## AlAsP2Sb2 (P-3m1)
SG4 results
remark: without LO-TO splitting
ω_max(Γ): 257 1/cm

## Cs2PtF6 (Fm-3m)
GGA-PBEsol results
remark: doubtful; without LO-TO splitting
ω_max(Γ): 575 1/cm
measured: Cs2PtF6 (P-3m1): highest zone-centre phonon = 590.7 cm⁻¹ (low-temperature Raman)

## ordered Hf0.5Zr0.5S2 (P2/m), uniaxial ε_[010] = -3%, ε⊥ = 0
HSE06+D3 results
remark: without LO-TO splitting
ω_max(Γ): 366 1/cm

## Cd3Se2Te (P3m1)
r²SCAN results
remark: without LO-TO splitting
ω_max(Γ): 195 1/cm

## ordered Hg0.25Mg0.75Se0.75Te0.25 (P3m1), biaxially strained by -2.4% in the (11-20) plane
PET-OMat-S+D3(BJ) (machine-learned potential) results
remark: without LO-TO splitting
ω_max(Γ): 291 1/cm

## BeHgS2 (I-42d)
r²SCAN results
remark: without LO-TO splitting
ω_max(Γ): 522 1/cm

## B3 beryllium telluride
r²SCAN results
remark: without LO-TO splitting
ω_max(Γ): 455 1/cm
measured: BeTe (F-43m): highest zone-centre phonon = 461 cm⁻¹ (film, Raman scattering)

## ordered Ca2Sn0.5Ge0.5Se3 (C2/m)
GGA-PBEsol results
remark: without LO-TO splitting
ω_max(Γ): 228 1/cm

## cubic barium disilicide, biaxially strained by -2% in the (111) plane
GGA-PBEsol results
remark: without LO-TO splitting
ω_max(Γ): 400 1/cm
measured: BaSi2 (orthorhombic, Pnma): highest zone-centre phonon = 486 cm⁻¹ (film, Raman microscopy)

## B6O12SZn4 (I-43m)
r²SCAN results
remark: without LO-TO splitting
ω_max(Γ): 1078 1/cm

## AlCa2O6Ta (Fm-3m)
GGA-PBEsol results
remark: without LO-TO splitting
ω_max(Γ): 910 1/cm

## AgOTeY (R-3m)
MACE-MPA-0 (machine-learned potential) results
remark: without LO-TO splitting
ω_max(Γ): 428 1/cm